First-principles data

## Cu
r2SCAN results
mean atomic volume: 11.5 Å³/atom
experiment: volume = 11.83 Å³/atom (diffraction)

## As1 Ga1 In1 N1 [R3m]
PET-OMat-S (machine-learned potential) results
mean atomic volume: 19.5 Å³/atom

## rock salt PbSe, at 6 GPa
PBEsol results
mean atomic volume: 25.9 Å³/atom
experiment: PbSe (Fm-3m) at ambient pressure: volume = 28.67 Å³/atom (298 K, diffraction)

## rock salt BaO [Fm3̄m], at 3 GPa
rigid-ion Morse (force field) results
mean atomic volume: 19.9 Å³/atom